Simulation summary

orthorhombic Ag₂SnGeS₄ [Pmn2₁, orthorhombic], point defect Sb_Sn by r²SCAN with HSE06 band edges → FWHM at 300 K of the luminescence from hole capture by a centre of charge 0 0.42 eV
alpha-manganese(II) sulfide by DFT-r2SCAN (remark: without LO-TO splitting) → highest optical phonon frequency at Γ 206 cm-1 [expt.: highest zone-centre phonon 185 cm⁻¹ (rock salt, infrared reflectance)]
orthorhombic LaYNi₂ [Pmc2₁, orthorhombic] by DFT-r2SCAN → resistivity–mean free path product along the worst axis 29.6 ×10⁻¹⁶ Ω m²
rhombohedral AuInO₂ [R3̄m, rhombohedral] by HSE06 with spin–orbit coupling → Seebeck coefficient S (undoped, DOS scattering, 600 K) -776 uV/K, Seebeck coefficient S (undoped, DOS scattering, 900 K) -520 uV/K
tetragonal MoRh₃Pt₁₂ [P4/mmm, tetragonal] by DFT-r2SCAN → average net Bader charge per Mo atom 1.29 e, average net Bader charge per Rh atom 0.24 e, average net Bader charge per Pt atom -0.17 e
tetragonal KLa₂GaO₅ [I4/mcm, tetragonal] by DFT-r2SCAN → conduction-band density-of-states effective mass 2.6 m0, conduction-band effective DOS at 300 K 1.1e+20 per cm³, splitting between the lowest and second-lowest conduction bands 0.26 eV, effective mass (holes) 2.0 m0, hole DOS effective mass 2.0 m0, effective density of states for holes at T = 300 K 6.9e+19 per cm³
tetragonal KBeSb [P4/nmm, tetragonal] by DFT-HSE06 → calculated bandgap energy 0.6 eV
rhombohedral NbW₃ [R3̄m, rhombohedral], (101̄1) surface plane by DFT-r2SCAN → work function Φ 3.6 eV